Calculated properties

orthorhombic ZnIn$_{6}$Ga in #38 by r²SCAN => E$_{coh}$ 2.26 eV/atom, electronic DOS g(E$_{F}$) 0.41 per eV per atom, unrenormalised electronic heat capacity coefficient 7.76 mJ/(mol K²), mass density 7.13 g/cm^3
cubic Rh$_{2}$TiGa in #225 by r²SCAN => energy above the hull (EAH) 36 meV atom⁻¹, E$_{coh}$ 5.52 eV/atom, electronic DOS g(E$_{F}$) 0.73 per eV per atom, unrenormalised electronic heat capacity coefficient 6.84 mJ/(mol K²), mass density 9.56 g/cm^3
tetragonal La$_{4}$Ni$_{2}$Zn$_{2}$BC in #139 by PBEsol+DMFT => γ 17.57 mJ/(mol K²)
Sc2Ni21B6 in Fm-3m by PBEsol+DMFT at 600 K with a fixed double counting => DMFT magnetic-ion character of the band-edge states (lesser of the two edge values, 0 if there is no gap or a broad band defines it) 0.00 %, electronic heat capacity coefficient by DMFT 59.2 mJ/(mol K²)
hexagonal Ti$_{3}$FeCu$_{2}$Al$_{3}$ in #189 by r²SCAN => energy above the hull (EAH) 104 meV atom⁻¹, E$_{coh}$ 4.43 eV/atom, electronic DOS g(E$_{F}$) 0.53 per eV per atom, unrenormalised electronic heat capacity coefficient 11.34 mJ/(mol K²), mass density 5.22 g/cm^3
MgCoIn2 in Imm2 by r²SCAN => energy above the hull (EAH) 130 meV atom⁻¹, E$_{coh}$ 2.76 eV/atom, electronic DOS g(E$_{F}$) 0.46 per eV per atom, unrenormalised electronic heat capacity coefficient 4.32 mJ/(mol K²), mass density 6.35 g/cm^3
orthorhombic Ti$_{2}$Zn$_{3}$Al$_{3}$ in #47 by r²SCAN => energy above the hull (EAH) 0.0 meV atom⁻¹, E$_{coh}$ 3.47 eV/atom, electronic DOS g(E$_{F}$) 0.35 per eV per atom, unrenormalised electronic heat capacity coefficient 6.72 mJ/(mol K²), mass density 5.19 g/cm^3
rhombohedral Ba$_{2}$Au$_{6}$SnSi in #166 by r²SCAN => energy above the hull (EAH) 60 meV atom⁻¹, E$_{coh}$ 3.80 eV/atom, electronic DOS g(E$_{F}$) 0.36 per eV per atom, unrenormalised electronic heat capacity coefficient 8.5 mJ/(mol K²), mass density 10.61 g/cm^3, ΔH$_{f}$ (incl. SOC) -0.544 eV/atom
cubic MnGa$_{4}$ in #229, external pressure of 2 GPa by PBEsol+DMFT => γ 18.320 mJ/(mol K²) [observed: MnGa4 (Im-3m): Sommerfeld coefficient 9.15 mJ/(mol K²) (at low temperatures, by relaxation calorimetry, on several crystals glued together)]
orthorhombic MgNb$_{2}$S$_{4}$ in #58 by r²SCAN => isochoric molar heat capacity at 50 K 17.5 J/(mol K), isochoric molar heat capacity at 100 K 64.4 J/(mol K), isochoric molar heat capacity at 200 K 127.4 J/(mol K), isochoric molar heat capacity at 298 K 150.5 J/(mol K), isochoric molar heat capacity at 600 K 168.0 J/(mol K), isochoric molar heat capacity at 1000 K 172.2 J/(mol K)
MnC4 in Pnnm, in the unit cell of MnB4 by PBEsol+DMFT => γ 20.780 mJ/(mol K²)
monoclinic Ru$_{5}$NiSi$_{6}$ in #12, under uniaxial strain of +2% in the [010] direction by PBEsol+DMFT => γ 16.88 mJ/(mol K²)